First-principles data

NbNiRh (P6_3/mmc)
functional: LDA+SOC
average DOS within approximately ±0.2 eV of the Fermi level: 0.598 states/eV per atom

YMnFeGe2 (I-4m2)
functional: r2SCAN
average DOS within approximately ±0.2 eV of the Fermi level: 0.550 states/eV per atom
degree of spin polarisation around E_F: -32.86 %
maximum spin magnetic moment on a single atom: 3.515 Bohr magnetons

As2Ga3N (P3m1), +2.4% biaxial strain in the (10-10) plane
functional: rev-vdW-DF2
average DOS within approximately ±0.2 eV of the Fermi level: 0.100 states/eV per atom

CoMo2Rh (Pmmm), +1.2% uniaxial strain along [001]
functional: rev-vdW-DF2
average DOS within approximately ±0.2 eV of the Fermi level: 0.664 states/eV per atom
mean carrier speed at the Fermi energy: 4.554 10⁵ m/s

Cr2Pd3Pt5 (Pm), spins alternating (001) planes
functional: r2SCAN+rVV10
average DOS within approximately ±0.2 eV of the Fermi level: 1.115 states/eV per atom
maximum spin magnetic moment on a single atom: 3.235 Bohr magnetons
energy difference ΔE relative to the ferromagnetically initialised solution: -149.1 meV per Cr atom

BCa2Pt (R3m)
functional: HISS+SOC
average DOS within approximately ±0.2 eV of the Fermi level: 0.581 states/eV per atom

Al2CoY (Cmcm)
functional: HSE06
average DOS within approximately ±0.2 eV of the Fermi level: 0.518 states/eV per atom

HfPt2Se5Te (P3m1), +1.5% biaxial strain in the (0001) plane, other dimensions held
functional: rVV10
average DOS within approximately ±0.2 eV of the Fermi level: 0.183 states/eV per atom
E_strained − E_unstrained: 5.425 meV/atom
mean biaxial stress (tension positive): 2.299 GPa

Al2FeRh3 (P4/mmm)
functional: r2SCAN
average DOS within approximately ±0.2 eV of the Fermi level: 0.350 states/eV per atom
degree of spin polarisation around E_F: -47.42 %
maximum spin magnetic moment on a single atom: 3.450 Bohr magnetons

NiPTe (P3m1)
functional: BEEF-vdW
average DOS within approximately ±0.2 eV of the Fermi level: 0.440 states/eV per atom
mean carrier speed at the Fermi energy: 6.645 10⁵ m/s

BaBi2Pd (Cmcm), on the lattice of BaPdSb2
functional: TM
average DOS within approximately ±0.2 eV of the Fermi level: 0.297 states/eV per atom

Ag5Pt3 (Cmmm), +2.25% shear strain between [100] and [010]
functional: r2SCAN
average DOS within approximately ±0.2 eV of the Fermi level: 0.414 states/eV per atom
E_strained − E_unstrained: 1.435 meV/atom
τ: 1.258 GPa

IrSnU (P-62m), (10-10) surface, 12.6 Å film
functional: PBEsol
average DOS within approximately ±0.2 eV of the Fermi level: 1.989 states/eV per atom
degree of spin polarisation around E_F: 83.49 %
maximum spin magnetic moment on a single atom: 2.061 Bohr magnetons

WCuNi2 (I-4m2)
functional: r2SCAN
average DOS within approximately ±0.2 eV of the Fermi level: 0.850 states/eV per atom
mean carrier speed at the Fermi energy: 2.316 10⁵ m/s

UPSe (P4/nmm)
functional: LDA
average DOS within approximately ±0.2 eV of the Fermi level: 2.029 states/eV per atom
degree of spin polarisation around E_F: 74.75 %
maximum spin magnetic moment on a single atom: 1.659 Bohr magnetons
experiment: ordered moment = 1.35 μB (for U, 4 K, neutron powder diffraction)

NiPtTiZn (I-4m2)
functional: PBEsol
remark: doubtful: the average over energy may be far from the value at the Fermi level itself, and can even change the other way
average DOS within approximately ±0.2 eV of the Fermi level: 0.639 states/eV per atom

SrPdCuGe2 (I-4m2), at 8 GPa
functional: r2SCAN
average DOS within approximately ±0.2 eV of the Fermi level: 0.431 states/eV per atom

Au2P2Zr (P-3m1)
functional: HSE06
average DOS within approximately ±0.2 eV of the Fermi level: 0.069 states/eV per atom

Co2CuNiSn4 (C2/m), on the lattice of NiAu2CuSn4
functional: HISS
average DOS within approximately ±0.2 eV of the Fermi level: 0.463 states/eV per atom

MoTa4Ti (C2/m), -1.5% uniaxial strain along [100]
functional: PBEsol
average DOS within approximately ±0.2 eV of the Fermi level: 1.306 states/eV per atom
E_strained − E_unstrained: 2.017 meV/atom
axial stress under uniaxial loading (tensile positive): -2.542 GPa

Mo5Ti (Cmmm)
functional: HSE06
average DOS within approximately ±0.2 eV of the Fermi level: 0.375 states/eV per atom

MoS2Te2Zr (P-6m2)
functional: revTPSS
average DOS within approximately ±0.2 eV of the Fermi level: 0.609 states/eV per atom

CoFeNiPd (P4mm), (110) surface, 3.6 Å film
functional: vdW-DF-C09
average DOS within approximately ±0.2 eV of the Fermi level: 1.056 states/eV per atom
maximum spin magnetic moment on a single atom: 3.065 Bohr magnetons

strontium mononitride (C2/m), (001) surface, 6.6 Å film
functional: PBEsol
average DOS within approximately ±0.2 eV of the Fermi level: 0.749 states/eV per atom

silver(II) sulfate (I-4)
functional: PBEsol+SOC
average DOS within approximately ±0.2 eV of the Fermi level: 0.617 states/eV per atom

Ag2Cu3Pt2 (R3m)
functional: r2SCAN
average DOS within approximately ±0.2 eV of the Fermi level: 0.337 states/eV per atom

Fe6TlGe (P4/mmm)
functional: r2SCAN
average DOS within approximately ±0.2 eV of the Fermi level: 0.495 states/eV per atom
degree of spin polarisation around E_F: -18.44 %
maximum spin magnetic moment on a single atom: 2.797 Bohr magnetons

Cr2V (P2_1/m)
functional: LDA
average DOS within approximately ±0.2 eV of the Fermi level: 0.625 states/eV per atom

CoIn2Ir (P4/mmm)
functional: PBEsol
average DOS within approximately ±0.2 eV of the Fermi level: 0.388 states/eV per atom
mean carrier speed at the Fermi energy: 4.835 10⁵ m/s
degree of spin polarisation around E_F: 16.36 %
maximum spin magnetic moment on a single atom: 0.620 Bohr magnetons

Ir2ScZr (Cmmm)
functional: PBEsol
average DOS within approximately ±0.2 eV of the Fermi level: 0.516 states/eV per atom
mean carrier speed at the Fermi energy: 5.503 10⁵ m/s
shear modulus (VRH average): 64.52 GPa
Young's modulus (Voigt–Reuss–Hill average): 174.3 GPa
direction-averaged Drude plasma frequency: 5.615 eV
ρ × λ (directional average): 10.64 10⁻¹⁶ Ω m²

In2Pt5Sc (I4/mmm)
functional: r2SCAN-L
average DOS within approximately ±0.2 eV of the Fermi level: 0.266 states/eV per atom

HfNi5 (F-43m)
functional: LDA
average DOS within approximately ±0.2 eV of the Fermi level: 1.125 states/eV per atom
maximum spin magnetic moment on a single atom: 0.000 Bohr magnetons